Simulation summary

[DFT-r2SCAN] hexagonal AgAuZn (P-6m2): cell volume per atom = 16.5 Å³/atom
[DFT-PBEsol] Sc3C4 (I4/m): cell volume per atom = 11.8 Å³/atom
[r2SCAN+rVV10] rhombohedral Cs2HgTcCl6 (R-3m): cell volume per atom = 36.1 Å³/atom
[r2SCAN+rVV10] orthorhombic In3AlSb2As2 (P222_1): cell volume per atom = 29.7 Å³/atom
[r2SCAN+U+rVV10] monoclinic WMoO2Cl4 (C2/m): cell volume per atom = 20.1 Å³/atom
[r2SCAN+rVV10] monoclinic HgIn4Te3 (P2/c): cell volume per atom = 29.2 Å³/atom
[DFT-r2SCAN] rhombohedral Ag6PdF12 (R-3): cell volume per atom = 14.7 Å³/atom
[DFT-r2SCAN] triclinic Cu4Mo5O17 (P-1): cell volume per atom = 12.0 Å³/atom; vs experiment: volume = 12.15 Å³/atom (diffraction)
[DFT-r2SCAN] orthorhombic Ag5GaAl2 (Immm): cell volume per atom = 17.1 Å³/atom
[r2SCAN+U] brownmillerite Ca2Co2O5 (Ima2): cell volume per atom = 11.9 Å³/atom; vs experiment: Ca2Co2O5 (Pbcm): volume = 12.01 Å³/atom (300 K, diffraction)
[DFT-PBEsol] hexagonal RbCdP (P-6m2): cell volume per atom = 29.4 Å³/atom
[DFT-HSE06] forsterite (Mg2SiO4) (Pnma): cell volume per atom = 10.3 Å³/atom; vs experiment: volume = 10.37 Å³/atom (295 K, diffraction)
[r2SCAN+rVV10] La3AlSe6 (Cmc21): cell volume per atom = 29.2 Å³/atom
[DFT-r2SCAN] monoclinic TiNiSi (C2/m): cell volume per atom = 13.1 Å³/atom; vs experiment: TiNiSi (Pnma): volume = 13.19 Å³/atom (diffraction)
[SevenNet-0 (machine-learned potential)] monoclinic ZnGa2SeS3 (Cm): cell volume per atom = 22.5 Å³/atom
[DFT (LDA)] W3Se4STe (Cm), at 2 GPa: cell volume per atom = 19.5 Å³/atom